First-principles data

Formula & Symmetry & Case & Theory & Remark & Result & experiment \\
\hline
LiMgIrGe & No. 216 & wavelength: 532, thickness: 10 & PBEsol & - & minimum plasma energy over polarizations 6.52 eV; intermediate principal plasma energy normalized to the largest 1; power reflection coefficient at 532 nm 43 %; −Re(ε)/Im(ε) at a wavelength of 532 nm 0.00; lightness index L* 71; CIE a* -3 & - \\
NaNCO & R3m & - & PBE & - & electron band mass 0.66 m_0 & - \\
MgSb$_{2}$O$_{6}$ (magnesium antimonate) & No. 162 & - & r2SCAN+rVV10 & - & volume 13 Å³ per atom & MgSb2O6 (P42/mnm): volume = 10.97 Å³/atom (diffraction) \\
B3 aluminum antimonide & - & under 8 GPa & PBEsol & - & volume 26 Å³ per atom & AlSb (F-43m) at ambient pressure: volume = 28.86 Å³/atom (diffraction) \\
NbSSe & - & Br substituting for Se in a sheet, 14.3% Br & PBEsol & doubtful & average DOS within approximately ±0.4 eV of the Fermi level 0.636 states/eV per atom & - \\
MgAg5 & P-3m1 & - & PBE & - & volumetric mass density 8.58 g/cm³; energy above the lowest-energy combination of other phases 77 meV per atom; E$_{coh}$ per atom 2.39 eV/atom; D(E$_{F}$) 0.28 per eV per atom & - \\
Ba$_{3}$Zr$_{2}$O$_{5}$(O$_{2}$)$_{2}$ & No. 71 & - & r2SCAN+rVV10 & - & volumetric mass density 6.02 g/cm³; E$_{coh}$ per atom 6.18 eV/atom & - \\
TiSiC$_{2}$ & No. 115 & - & LDA & - & calculated VBM–CBM gap 0.2 eV & - \\
Ag$_{3}$LuTe$_{3}$ & No. 167 & - & r2SCAN+rVV10 & - & volumetric mass density 7.86 g/cm³; energy above the lowest-energy combination of other phases 99 meV per atom; E$_{coh}$ per atom 3.59 eV/atom & - \\
YPd$_{2}$Be$_{3}$ & No. 38 & - & r2SCAN & - & E$_{form}$ -0.5 eV/atom & - \\
Li$_{2}$CaHfF$_{8}$ & No. 82 & - & r2SCAN & - & E$_{form}$ -3.9 eV/atom & - \\
ordered Sc$_{0.5}$In$_{0.5}$N & No. 160 & (0001) plane strained biaxially by -1.6% & LDA & - & volume 14 Å³ per atom & - \\
FrCs$_{3}$Cl$_{4}$ & No. 229 & - & DD-RSH-CAM with spin-orbit coupling & - & calculated smallest vertical gap relative to the band gap E$_{g}$, both from DD-RSH-CAM 0.00 eV & - \\
NiMo & No. 221 & in the WMo lattice & r2SCAN & - & average DOS within approximately ±0.2 eV of the Fermi level 1.709 states/eV per atom; spin polarisation in the vicinity of the Fermi level -26.63 %; max. atomic spin moment m$_{s}$ 0.611 μ_B & - \\
CsHg$_{2}$ & No. 227 & point defect $\mathrm{Ba_{Cs}}$, 1/8 substitution & PBE & doubtful & substitutional energy -0.3 eV & - \\
K$_{2}$AuBi & No. 63 & - & r2SCAN+rVV10 & - & hole effective mass in the heaviest direction 2.13 m_0; splitting between the top two valence bands at the VBM 0.68 eV; smallest vertical gap to the next band up among states near the conduction band edge 0.17 eV; minimum energy spacing between the highest and second-highest valence bands near the band edge 0.45 eV; heavier-carrier mean m* 1.47 m_0; e–h directional contrast 4.0 & - \\